Within r2SCAN+rVV10, Tl(IO3)(SeO4) (space group P21) is found to have a net moment of 0.00 μB/atom.
Within r2SCAN+D3(BJ), C10H12Br2CuN4O2 (space group P-1) is found to have a net moment of 0.03 μB/atom.
Within DFT-r2SCAN, Y3Tl5 (space group Cmcm, no. 63) is found to have a net moment of 0.00 μB/atom.
Within DFT-r2SCAN, VCu8 (space group I4/mmm) (+1.5% uniaxial strain along [001]) (remark: not the ground state) is found to have a net moment of 0.31 μB/atom.
Within DFT-r2SCAN, VZnSn4 (space group P4/mcc, no. 124) is found to have a net moment of 0.00 μB/atom.
Experimentally, unstrained Co0.25Pt0.75 (Pm-3m) has a saturation moment per atom of 0.7 μB. Within LDA (VWN), CoPt3 (space group Pm-3m, no. 221) (uniaxially strained by -0.5% along [001]) is found to have a net moment of 0.68 μB/atom.
Within WC, TiFe2Cr (space group P4/mmm, no. 123) is found to have a net moment of 0.45 μB/atom.
Cs2Pd3ScF12 (space group R-3m, no. 166) was studied in DFT-r2SCAN, where its net moment equals 0.00 μB/atom.
Within DFT-r2SCAN, MgAl2(PO4)3 (space group Cc, no. 9) is found to have a net moment of 0.06 μB/atom.
Within DFT-r2SCAN, La11Mg9Ni4 (space group Cmmm) is found to have a net moment of 0.00 μB/atom.
Within DFT-r2SCAN, U3Ta2NbC6 (space group C2/m, no. 12) is found to have a net moment of 0.00 μB/atom.
Within DFT-r2SCAN, LuMo(PO4)3 (space group P2_1/c, no. 14) is found to have a net moment of 0.00 μB/atom.
Within DFT-r2SCAN, Cr5Si3 (space group I4/mcm) is found to have a net moment of 0.00 μB/atom.
CsCl-type neptunium arsenide was studied in DFT-r2SCAN, where its net moment equals 2.00 μB/atom.
Sr2OsRhO6 (space group R-3) was studied in OFR2, where its net moment equals 0.29 μB/atom.
Pd10CoNi (space group I4/mmm, no. 139) was studied in DFT-r2SCAN, where its net moment equals 0.56 μB/atom.